Computed values

| Crystal | Symmetry | measured | Functional | Result |
|---|---|---|---|---|
| defect stannite HgIn2Te4 | - | C33 44.7 GPa (defect stannite, single crystal, 77 K or room temperature, ultrasonic pulse superposition), C44 21.4 GPa (defect stannite, single crystal, 77 K or room temperature, ultrasonic pulse superposition), C66 24.1 GPa (defect stannite, single crystal, 77 K or room temperature, ultrasonic pulse superposition) | rVV10 | elastic constant C33 37.1 GPa; elastic constant C44 16.7 GPa; elastic constant C66 22.5 GPa |
| scheelite-type PbWO4 | - | - | optB86b-vdW | elastic constant C33 94.7 GPa; elastic constant C44 25.5 GPa; elastic constant C66 41.4 GPa |
| rock-salt CaO | Fm-3m | C44 80 GPa (Brillouin scattering) | HSE06+D3 | elastic constant C33 256 GPa; elastic constant C44 81.3 GPa; elastic constant C66 81.3 GPa |
| Ti4CdSiC2 | P-6m2 | - | HSE06 | elastic constant C33 285.9 GPa; elastic constant C44 86.71 GPa; Poisson's ratio (Hill average) 0.213; longitudinal speed of sound in a polycrystal 7.362 km/s; transverse speed of sound in a polycrystal 4.447 km/s; elastic Debye temperature 611.1 K |
| CaPd2AgZn2 | P-3m1 | - | BEEF-vdW | elastic constant C33 61.53 GPa; elastic constant C44 21.20 GPa; Poisson's ratio (Hill average) 0.324; longitudinal speed of sound in a polycrystal 3.603 km/s; transverse speed of sound in a polycrystal 1.839 km/s; elastic Debye temperature 228.9 K |
| Ru4Ir4Co | I4/mmm | - | PBEsol | elastic constant C33 583.4 GPa; elastic constant C44 276.4 GPa; Poisson's ratio (Hill average) 0.234; longitudinal speed of sound in a polycrystal 6.231 km/s; transverse speed of sound in a polycrystal 3.670 km/s; elastic Debye temperature 510.7 K |
| ZB InP | - | C44 45.6 GPa (298 K) | HSE06+D3 | elastic constant C33 107 GPa; elastic constant C44 48.5 GPa; elastic constant C66 48.5 GPa |
| LaNiRuSn2 | I-4m2 | - | HSE06 | elastic constant C33 151.3 GPa; elastic constant C44 55.66 GPa; Poisson's ratio (Hill average) 0.296; longitudinal speed of sound in a polycrystal 4.519 km/s; transverse speed of sound in a polycrystal 2.433 km/s; elastic Debye temperature 291.6 K |
| Zr3WIn2C2 | P3m1 | - | PBEsol | elastic constant C33 256.1 GPa; elastic constant C44 94.63 GPa; Poisson's ratio (Hill average) 0.236; longitudinal speed of sound in a polycrystal 5.570 km/s; transverse speed of sound in a polycrystal 3.272 km/s; elastic Debye temperature 421.5 K |
| rutile MgF2 | P42/mnm | C33 205.3 GPa (298 K, ultrasonic pulse superposition), C44 55.2 GPa (single crystal, 298 K, ultrasonic pulse), C66 96 GPa (single crystal) | vdW-DF2 | elastic constant C33 196 GPa; elastic constant C44 51.9 GPa; elastic constant C66 89.7 GPa |
| cubic SrGeO3 | - | - | rev-vdW-DF2 | elastic constant C33 301 GPa; elastic constant C44 147 GPa; elastic constant C66 147 GPa |
| Hf4GaPbAs6 | I-42m | - | PBEsol | elastic constant C33 209.2 GPa; elastic constant C44 28.81 GPa; Poisson's ratio (Hill average) 0.307; longitudinal speed of sound in a polycrystal 4.172 km/s; transverse speed of sound in a polycrystal 2.200 km/s; elastic Debye temperature 273.6 K |